Computed values

tetragonal RhCoZr<sub>4</sub> (P4/nmm), (2,2) superlattice / MACE-MPA-0 (machine-learned potential) / formation energy -0.38 eV/atom
cubic GaNi<sub>4</sub>Sb<sub>12</sub> (Im-3) / DFT (r2SCAN) / states at Fermi level with spin-orbit coupling 0.55 per eV per atom
Y3IrPdAl2Sn2 (Amm2) / DFT (r2SCAN) / absorption of a small sphere in water (400 to 700 nm) 14 μm²/μm³ / absorption of a small sphere in water (700 to 1350 nm) 6.1 μm²/μm³
Ti<sub>2</sub>AlN(0001) on a CaNb<sub>2</sub>O<sub>4</sub>(010) substrate / r2SCAN+rVV10 / shortest distance across 3.54 Å / interface dipole 2.58 eV
TiCu on ZnO(000-1) / DFT (r2SCAN) / interface energy -3.72 J/m²
1T-VS<sub>2</sub>, Mn at infinite dilution / r2SCAN+rVV10 (remark: it replaces V) / heat of solution at saturation 0.05 eV / change of volume 2.1 Å³ per solute atom / solute moment 3.0 μB
La4Ag2N (C2/m) / DFT (r2SCAN) / log moment slope with log volume 1.30 / hydrostatic bulk modulus 53.3 GPa
hexagonal Ca<sub>3</sub>C<sub>3</sub>Se (P-6m2) / r2SCAN + SOC / undoped Seebeck coefficient (900 K) 47 μV/K
monoclinic Bi<sub>3</sub>Au<sub>2</sub>Sr (C2/m) / r2SCAN+rVV10 / field gradient Vzz (Sr) 4.22 ×10²¹ V/m² / field gradient's asymmetry (Sr) 0.50 / quadrupole coupling size (Sr) 31.1 MHz / highest NQR line (Sr) 5.07 MHz
AlAs(110) on a Mg<sub>2</sub>GeO<sub>4</sub>(110) substrate / r2SCAN+rVV10 / work of separation 2.25 J/m² / shortest distance across 1.74 Å / interface dipole -0.29 eV
3R-NbSe<sub>2</sub> / r2SCAN+rVV10 / vibrational free energy (50 K) 32 meV/atom / vibrational free energy (100 K) 29 meV/atom / vibrational free energy (200 K) 12 meV/atom / vibrational free energy (298 K) -17 meV/atom / vibrational free energy (600 K) -146 meV/atom / vibrational free energy (1000 K) -376 meV/atom
tetragonal AuBaSe<sub>2</sub> (P4mm) / r2SCAN+rVV10 / permittivity at 633 nm (ε1) 1.2 / permittivity at 633 nm (ε2) 6.9
monoclinic Ac<sub>2</sub>NdNa<sub>3</sub>Se<sub>6</sub> (C2/m) / r2SCAN+rVV10 / formation energy -1.98 eV/atom
monoclinic Ag<sub>3</sub>B<sub>2</sub> (P2<sub>1</sub>/c) / DFT (r2SCAN) / magnetic moment 0.00 μB/atom
quartz-type AlAsO<sub>4</sub> / DFT (PBEsol) / volume 13.9 Å³/atom [experiment: volume 13.66 Å³/atom (diffraction)]
orthorhombic In<sub>3</sub>Ag<sub>3</sub>Y<sub>2</sub>Gd (Amm2), (001) plane strained biaxially by +1% / PET-OMat-S (machine-learned potential) / energy relative to the unstrained cell 1.541 meV/atom / mean in-plane stress, positive in tension 1.007 GPa
orthorhombic Cu<sub>2</sub>Ni<sub>2</sub>La<sub>3</sub>Ge<sub>2</sub>Si<sub>2</sub> (Immm) / DFT (r2SCAN) / quadrupole coupling size (Cu) 2.13 MHz / highest NQR line (Cu) 1.07 MHz / field gradient Vzz (Ge) 8.88 ×10²¹ V/m² / field gradient's asymmetry (Ge) 0.34 / quadrupole coupling size (Ge) 42.1 MHz / highest NQR line (Ge) 6.95 MHz
D019 InTi<sub>3</sub> (P6<sub>3</sub>/mmc) / DFT (r2SCAN) / vibrational free energy (50 K) 34 meV/atom / vibrational free energy (100 K) 31 meV/atom / vibrational free energy (200 K) 15 meV/atom / vibrational free energy (298 K) -12 meV/atom / vibrational free energy (600 K) -136 meV/atom / vibrational free energy (1000 K) -360 meV/atom
HfPtSn (F-43m) / DFT (r2SCAN) / powder d 58.2 pm/V / largest d with pump and harmonic polarised alike 79.4 pm/V / refractive index 3.835 / Miller ratio 0.023 pm/V
orthorhombic Ir<sub>2</sub>MnV (Pmm2) / DFT (r2SCAN) / states at the Fermi level per eV per atom of its element (V 3d) 1.02 / states at the Fermi level per eV per atom of its element (Mn 3d) 0.39 / states at the Fermi level per eV per atom of its element (Ir 5d) 0.45
trigonal NiBaTeO<sub>6</sub> (P312) / hybrid DFT (HSE06) / electronic permittivity 4.26 / refractive index 2.06 / birefringence 0.378 / reflectance below the gap 0.121 / electronic polarisability 16.0 Å³ per formula unit
CsLiSO4 (F-43m) / SevenNet-0 (machine-learned potential) / shear modulus (Hill average) 15.18 GPa / Young's modulus (Hill average) 40.04 GPa / elastic constant C11 50.49 GPa / elastic constant C12 30.16 GPa / elastic constant C44 19.85 GPa / Poisson's ratio (Hill average) 0.319
tetragonal Zn<sub>8</sub>Au<sub>5</sub>Pd (I-4) / DFT (r2SCAN) / unscreened plasma energy of free electrons 6.42 eV / least unscreened plasma energy over polarisations 6.04 eV / lowest plasmon 11.70 eV / plasmonic quality −ε1/ε2 at 633 nm 2.0 / sunlight absorbed by an opaque piece 15 % / daylight through a 10 nm film 24 %
monoclinic CrTl<sub>3</sub>Se<sub>3</sub> (P2<sub>1</sub>/m) / r2SCAN+rVV10 shifted to the HSE06 gap / calculated onset above band gap 0.92 eV / onset of direct absorption at 10 per μm 1.79 eV / direct absorption at 589 nm 27 per μm / efficiency of an ideal solar cell 0.5 μm thick by direct absorption 3.8 %
triclinic C<sub>7</sub>H<sub>9</sub>LiO<sub>9</sub>S (P-1) / r2SCAN+rVV10 / mean Bader charge (Li) 0.91 e / mean Bader charge (H) 0.53 e / mean Bader charge (C) 0.38 e / mean Bader charge (O) -1.30 e / mean Bader charge (S) 3.38 e
monoclinic ZrSe<sub>2</sub>S (P2<sub>1</sub>/m) / r2SCAN+rVV10 / magnetic moment 0.00 μB/atom
y-Y<sub>2</sub>Si<sub>2</sub>O<sub>7</sub> / DFT (r2SCAN) / energy above hull 6 meV/atom / cohesive energy 6.91 eV/atom / density 4.06 g/cm³ [experiment: Y2Si2O7 (β, C2/m): density 4.02 g/cm³ (theoretical (X-ray) density)]
TiPtTe4 (P-3m1), Al substituting for Pt, 1 in 4 / BEEF-vdW / substitution energy 0.24 eV
orthorhombic TiTa<sub>2</sub>Ge (Cmcm) / DFT (r2SCAN) / bulk modulus 180 GPa
rhombohedral Pd<sub>3</sub>NiCaO<sub>8</sub> (R-3m) / r2SCAN+U / rms displacement at 298 K (Ca, c) 0.091 Å / rms displacement at 298 K (Ca, perpendicular to c) 0.099 Å / rms displacement at 298 K (Ni, c) 0.106 Å / rms displacement at 298 K (Ni, perpendicular to c) 0.063 Å / rms displacement at 298 K (Pd, c) 0.094 Å / rms displacement at 298 K (Pd, perpendicular to c) 0.053 Å
orthorhombic Zn<sub>2</sub>PdMgLa (Imm2) / DFT (r2SCAN) / states at the Fermi level per eV per atom of its element (La 5d) 1.14 / states at the Fermi level per eV per atom of its element (La 4f) 0.13 / states at the Fermi level per eV per atom of its element (Pd 4d) 0.15 / states at the Fermi level per eV per atom of its element (Zn 3d) 0.008
orthorhombic ZnKPO<sub>4</sub> (Pna2<sub>1</sub>) / DFT (r2SCAN) / energy above hull 10 meV/atom / cohesive energy 4.75 eV/atom / density 3.26 g/cm³